Calculated properties

r²SCAN run on La14ZnIn in #123 finished: compression modulus = 27 GPa
GGA-PBEsol run on InSnO3 in #162 finished: compression modulus = 86 GPa
r²SCAN run on LaNiIrGa2 in #129 finished: compression modulus = 122 GPa
r²SCAN run on Bi2O3(SeO4) in #4 finished: compression modulus = 49 GPa
r²SCAN run on Pd5GaBi in #123 finished: compression modulus = 145 GPa
r²SCAN run on V3Cu2 in #139 finished: compression modulus = 154 GPa
r²SCAN run on UWC2 in #62 finished: compression modulus = 254 GPa
r²SCAN run on CsZr2(AsO4)3 in #167 finished: compression modulus = 90 GPa
HSE run on Al8Pb in #139 finished: compression modulus = 66 GPa
r²SCAN run on double perovskite Ba2MgTeO6 finished: compression modulus = 126 GPa
DFT-LDA run on spinel cadmium chromium selenide in #227 finished: compression modulus = 83 GPa; vs observed: bulk modulus 81 GPa (powder, 300 K, synchrotron XRD in helium)
r²SCAN run on Sc3As2S in P-3m1 finished: compression modulus = 94 GPa
r²SCAN run on Fe31Pd32Si in #139 finished: compression modulus = 178 GPa
r²SCAN run on Ti3OsIr in #123 finished: compression modulus = 217 GPa
r²SCAN run on CeNi2Al5 in #71 finished: compression modulus = 101 GPa
r²SCAN run on Fe3Ir13 in Amm2 finished: compression modulus = 320 GPa
r²SCAN run on Ru5PtGa6 in Immm finished: compression modulus = 223 GPa
r²SCAN run on La3Ag4Zn2 in #12 finished: compression modulus = 58 GPa
WC run on zinc-blende HgSe in F-43m finished: compression modulus = 51 GPa; vs observed: bulk modulus 51.7 GPa (zincblende)
GGA-PBEsol run on Ca2BiNbO6 in #148 finished: compression modulus = 131 GPa
r²SCAN run on ZrPd5Sb in P4/mmm finished: compression modulus = 151 GPa
GGA-PBEsol run on MnB4 in P21/c finished: compression modulus = 290 GPa; vs observed: bulk modulus 254 GPa (monoclinic, Peierls-distorted, synchrotron powder X-ray diffraction in diamond anvil cell)
r²SCAN run on TaCo4Rh in F-43m finished: compression modulus = 231 GPa
r²SCAN run on Hf6Fe16Si7 in #225 finished: compression modulus = 160 GPa
r²SCAN run on ScTaFeCo in #99 finished: compression modulus = 141 GPa
r²SCAN run on Ba2Mg4Sn3Sb in #115 finished: compression modulus = 41 GPa
r²SCAN+U run on SrLaMnSnO6 in #1 finished: compression modulus = 151 GPa
r²SCAN run on Nb4N5 in #87 finished: compression modulus = 290 GPa
r²SCAN run on SrRh6SiSb3 in #187 finished: compression modulus = 164 GPa
r²SCAN+rVV10 run on RhGe2Te2Se2 in #12 finished: compression modulus = 46 GPa
r²SCAN run on Ba2SrGa in #123 finished: compression modulus = 15 GPa
r²SCAN run on Co2TiGa in #139 finished: compression modulus = 176 GPa